First-principles data

magnesium tin oxide MgSnO₃ [P2₁/m] by SevenNet-0+D3(BJ) (machine-learned potential) → lowest zone-centre optic mode frequency (negative when imaginary) 79.17 cm⁻¹
high-pressure clinoenstatite (MgSiO3) [C2/c], at 8 GPa by hybrid DFT (HSE06) → lowest zone-centre optic mode frequency (negative when imaginary) 171.8 cm⁻¹
α-quartz GeO₂ [P3₁21], -0.8% uniaxial strain along [1-100] by DFT (r2SCAN) → lowest zone-centre optic mode frequency (negative when imaginary) 121.3 cm⁻¹, ⟨ε_∞⟩ 2.957, isotropically averaged refractive index n(λ → ∞) 1.720 [observed: unstrained GeO2 (P42/mnm): electronic permittivity = 4.1 (in the basal plane); unstrained GeO2 (quartz, P3121): refractive index = 1.735]
Ti3Mo2Co [P4/mmm] by EAM (force field) → lowest zone-centre optic mode frequency (negative when imaginary) 118.1 cm⁻¹
2H-VTe₂ [P6₃/mmc] by HSE06+D3(BJ) → lowest zone-centre optic mode frequency (negative when imaginary) 28.49 cm⁻¹
calcium lanthanum niobium oxide Ca₂LaNbO₆ [R3], at 8 GPa by DFT (PBEsol) → lowest zone-centre optic mode frequency (negative when imaginary) 141.2 cm⁻¹, ⟨ε_∞⟩ 4.637, isotropically averaged refractive index n(λ → ∞) 2.153, birefringence n_∥ − n_⊥ relative to the optic axis -0.059
Zr₅Sn intermetallic [Cmmm] by hybrid DFT (HSE06) → lowest zone-centre optic mode frequency (negative when imaginary) 105.7 cm⁻¹
wurtzite GaN, +4.5% shear strain between [1-100] and [11-20] by Stillinger-Weber (force field) → lowest zone-centre optic mode frequency (negative when imaginary) 169.6 cm⁻¹
Zn₂Ge₂P₃As [C2] by DFT (PBEsol) → lowest zone-centre optic mode frequency (negative when imaginary) 83.99 cm⁻¹
LuBa₂PO₆ [Fm-3m], on the lattice of Ba2LuSbO6 by DFT (r2SCAN) → lowest zone-centre optic mode frequency (negative when imaginary) -86.90 cm⁻¹, ⟨ε_∞⟩ 4.174, isotropically averaged refractive index n(λ → ∞) 2.043, birefringence n_∥ − n_⊥ relative to the optic axis 0.000
Sc2Co3Ga [R-3m], -0.5% uniaxial strain along [1-100] by DFT (r2SCAN) → lowest zone-centre optic mode frequency (negative when imaginary) 85.17 cm⁻¹
PtCaSiGe₂ [I4mm], +2.4% biaxial strain in the (110) plane by DFT (PBEsol) → lowest zone-centre optic mode frequency (negative when imaginary) 93.80 cm⁻¹
MgCu2SiSeTe3 [Cm] by PET-MAD-S 1.6 (machine-learned potential) → lowest zone-centre optic mode frequency (negative when imaginary) 54.78 cm⁻¹
LaBa₂SbO₆ [Fm-3m] by DFT (r2SCAN) → lowest zone-centre optic mode frequency (negative when imaginary) -110.5 cm⁻¹
cesium zinc antimonide CsZnSb [P-6m2] by hybrid DFT (HSE06) → lowest zone-centre optic mode frequency (negative when imaginary) 53.09 cm⁻¹
CaPdAl₆ intermetallic [P4/mmm] by hybrid DFT (HSE06) → lowest zone-centre optic mode frequency (negative when imaginary) 107.7 cm⁻¹